formula & symmetry & system & theory & average volume per atom [Å^3/atom] & expt. \\
\hline
TlSe-type KInS2 & I4/mcm & - & DFT (r2SCAN) & 26 & KInS2 (C2/c): volume 27.91 Å³/atom (diffraction) \\
monoclinic Hf6CN5 & C2/m, No. 12 & - & PET-OMat-S (machine-learned potential) & 12 & - \\
trigonal ZrCu2GeS4 & P3m1, No. 156 & - & DFT-PBE & 19 & - \\
triclinic CrAs2O7 & P-1, No. 2 & - & r²SCAN+U & 13 & - \\
cubic zinc sulfide & - & biaxial ε_∥ = -1%, (001) plane & DFT-PBEsol & 19 & unstrained ZnS (F-43m): volume 19.78 Å³/atom (diffraction) \\
zinc-blende BeSe & F-43m & - & DFT-PBEsol & 17 & - \\
trigonal VTi2CN2 & P3m1, No. 156 & - & DFT-PBEsol & 9 & - \\
B1 tantalum carbide & - & at 5 GPa & DFT-PBEsol & 11 & TaC (Fm-3m) at ambient pressure: volume 11.04 Å³/atom (diffraction) \\
tetragonal ZrAlTe & P4/nmm, No. 129 & - & r²SCAN+rVV10 & 22 & - \\
monoclinic Ni4La2B5 & C2/m, No. 12 & spin polarisation off & DFT-PBE & 12 & - \\
CsBiS2 & R-3m & - & r²SCAN+rVV10 & 30 & - \\
tetragonal Cd2Pd2K & I4/mmm, No. 139 & - & DFT (r2SCAN) & 23 & - \\
triclinic C4S6 & P-1, No. 2 & - & r²SCAN+D4 & 19 & C4S6 (P21/c): volume 19.62 Å³/atom (293 K, diffraction) \\
monoclinic BeB6C & C2/m, No. 12 & - & DFT (r2SCAN) & 7 & - \\
L12 LuPt3 & Pm-3m & - & optB88-vdW & 17 & volume 16.33 Å³/atom (diffraction) \\
ScVGeH & I4/mmm & - & DFT (r2SCAN) & 13 & - \\
half-Heusler IrTiAs & - & - & DFT (r2SCAN) & 17 & - \\
cubic Li2KSb & Fm-3m, No. 225 & - & hybrid DFT (HSE06) & 23 & - \\
orthorhombic CuPt & Pmmn, No. 59 & - & DFT-PBEsol & 13 & - \\
B2 RuTi & - & - & DFT-PBEsol & 14 & volume 14.42 Å³/atom (diffraction) \\
rhombohedral LaI (lanthanum monoiodide) & R-3m, No. 166 & - & r²SCAN+rVV10 & 33 & LaI (P63/mmc): volume 32.46 Å³/atom (diffraction) \\
K2SrZrF8 & I4/mmm & - & DFT (r2SCAN) & 16 & - \\
orthorhombic Hg4SF2 & Fmm2, No. 42 & - & r²SCAN+D4 & 21 & - \\
Ce3NpO8 & R-3m & - & DFT (r2SCAN) & 13 & - \\
LiCuFe2O4 & Pm & - & r²SCAN+U & 11 & - \\
orthorhombic AcSBr & Pnma, No. 62 & - & r²SCAN+rVV10 & 28 & - \\
hexagonal PbNi & P63/mmc, No. 194 & - & DFT (r2SCAN) & 19 & - \\
rhombohedral NbVCB & R3m, No. 160 & - & MACE-MPA-0 (machine-learned potential) & 11 & - \\
zinc-blende gallium arsenide & - & under uniaxial strain of -1.5% in the [001] direction & Tersoff (force field) & 22 & unstrained GaAs (F-43m): volume 22.59 Å³/atom (diffraction) \\
C15 Ni2La & - & - & DFT (r2SCAN) & 16 & volume 16.56 Å³/atom (diffraction) \\
zinc-blende cadmium sulfide & - & - & DFT-PBEsol & 25 & volume 24.81 Å³/atom (diffraction) \\
wurtzite magnesium sulfide & P63mc, No. 186 & - & DFT (r2SCAN) & 23 & MgS (Fm-3m): volume 17.61 Å³/atom (diffraction) \\